Calculated properties

NaCl-type lithium iodide was studied in PBE, where its calculated band-gap energy equals 4.24 eV. Experiment gives LiI (Fm-3m) a band gap of 5.9 eV.
RbInSi2S6 [I4/mcm, no. 140] (gap: HSE06, wavelength: 589, thickness: 500) was studied in an independent-particle absorption spectrum (r²SCAN+rVV10, shifted to HSE06's gap), where its calculated offset of the absorption edge above Eg equals 0.50 eV, its optical constant n at 589 nm equals 2.08 and its birefringence Δn at 589 nm equals 0.223.
RuNiSi2 [P4/mmm, no. 123] was studied in PBEsol, where its C13 equals 181.3 GPa, its C33 equals 357.1 GPa, its C44 equals 86.68 GPa, its Poisson's ratio νH in the Hill approximation equals 0.347, its polycrystalline P-wave velocity equals 6.699 km s⁻¹ and its shear sound speed (polycrystalline) equals 3.239 km s⁻¹.
WO2Cl2 [Fmm2] was studied in the Bethe-Salpeter equation (on r²SCAN's bands), where its Eb^BSE (lowest singlet exciton) equals 1.023 eV, its E(first bright exciton) − E(S1) equals 263 meV, its total oscillator strength f_tot of the first bright exciton equals 0.16 per nm³, its oscillator strength of the first bright exciton along its strongest polarization direction equals 0.5 per nm³ and its energy of the lowest singlet exciton relative to the lowest triplet equals 343.4 meV.
Within r²SCAN, lithium metaborate [Pna2_1, no. 33] is found to have a ΔHf of -2.56 eV atom⁻¹. Measurements on LiBO2 (P21/c) find a formation enthalpy of -1032.2 kJ/mol, or -2.6745 eV/atom (298.15 K).
Within r²SCAN, Fe3AuN [Pm-3m] is found to have a ΔHf of -0.08 eV atom⁻¹.
Rb2NaRhF6 [Fm-3m, no. 225] was studied in HSE06, where its calculated minimum direct band gap equals 4.52 eV.
Ta3Ir2Co6Al [Cm, no. 8] was studied in PBEsol, where its average DOS within approximately ±0.4 eV of the Fermi level equals 1.121 states/eV per atom.
Within rev-vdW-DF2, a 2D sheet of MoSeTe (bilayer, parallel stacking, Te above a hollow site) is found to have an adhesion energy between the two layers of 0.348 J/m².
fcc niobium dihydride was studied in r²SCAN, where its average DOS within approximately ±0.2 eV of the Fermi level equals 0.318 states/eV per atom, its mean magnitude of the group velocity on the Fermi surface equals 5.662 10⁵ m/s, its direction-averaged Drude plasma frequency equals 6.053 eV and its ρ × λ (directional average) equals 8.162 10⁻¹⁶ Ω m².
Within r²SCAN, the (112) face of AcAlSi [Imma, no. 74] is found to have a surface energy σ of 0.92 J/m².
Rb3AlCl6 [Fm-3m, no. 225] was studied in r²SCAN+rVV10, where its density equals 2.73 g/cc, its decomposition energy (negative if stable) equals 50 meV atom⁻¹ and its energy of cohesion equals 3.54 eV atom⁻¹.
Within PBEsol, half-Heusler TiNiGe [F-43m] is found to have a volume of 14.6 Å3/atom.
SrCoO2 [Cmmm] was studied in r²SCAN, where its density equals 5.63 g/cc and its energy of cohesion equals 5.11 eV atom⁻¹.
Si7O2N7H3 [P1, no. 1] was studied in r²SCAN, where its ΔHf equals -1.30 eV atom⁻¹.
Within r²SCAN, LiNi2NbO6 [R3, no. 146] is found to have a ΔHf of -1.84 eV atom⁻¹.
A 2D sheet of VPtSe2Te2 [Cm, no. 8] (2 ML) was studied in PBE+D3(BJ), where its cleavage energy Ecl equals 0.68 J/m².
lead(II) metavanadate [C2/m, no. 12] was studied in r²SCAN+rVV10, where its density equals 5.45 g/cc, its decomposition energy (negative if stable) equals 12 meV atom⁻¹ and its energy of cohesion equals 5.67 eV atom⁻¹. In experiments on PbV2O6 (Pnma), the density is 5.88 g/cm³.
tetragonal platinous sulfide (at p = 3 GPa) was studied in PET-OMat-S (machine-learned potential), where its volume equals 18.5 Å3/atom. Measurements on PtS (P42/mmc) at ambient pressure find a volume of 18.36 Å³/atom (diffraction).
Within r²SCAN+rVV10, 1T-rhodium ditelluride is found to have a solar absorptance αs (flat surface) of 41 %, a negative of the ratio of the real to the imaginary part of the permittivity at 633 nm of 0.00, a R(633 nm) of 55 %, a visible light transmittance of a film 10 nm thick of 22 %, a 633 nm reflectivity contrast between light polarizations of 10 points and a ⟨ε2^inter⟩ (λ = 800–2500 nm) of 21.4.
Within r²SCAN, ZnBeSe2 [Cm, no. 8] is found to have a me* of 0.20 m_e.
Within PBEsol, scheelite-type barium molybdate(VI) (at p = 6 GPa) (remark: without LO-TO splitting) is found to have a highest phonon wavenumber at q = 0 (without LO–TO splitting) of 903 cm-1. As measured, BaMoO4 (I41/a) at ambient pressure has a highest zone-centre phonon of 892 cm⁻¹ (spontaneous Raman).
Within PBEsol, vanadium metal [Im-3m, no. 229] (at p = 3 GPa) is found to have an average DOS within approximately ±0.2 eV of the Fermi level of 1.719 states/eV per atom, a mean magnitude of the group velocity on the Fermi surface of 4.124 10⁵ m/s, an isotropic shear modulus μ (Hill approximation) of 37.47 GPa, an aggregate Young's modulus Y (VRH) of 106.1 GPa, a C11 of 309.4 GPa and a C12 of 159.3 GPa. In the lab, V (Im-3m) shows a shear modulus of 46.9 GPa (293 K, isotropic aggregate). In the lab, V (Im-3m) at ambient pressure shows a Young's modulus of 127.6 GPa (isotropic) and a C12 of 119 GPa (single crystal, 300 K). In the lab, V (bcc, Im-3m) at ambient pressure shows a C11 of 230 GPa (single crystal).
Within PET-OMat-S (machine-learned potential), W2CoNi [Pmmm] is found to have a bulk elastic modulus of 253 GPa.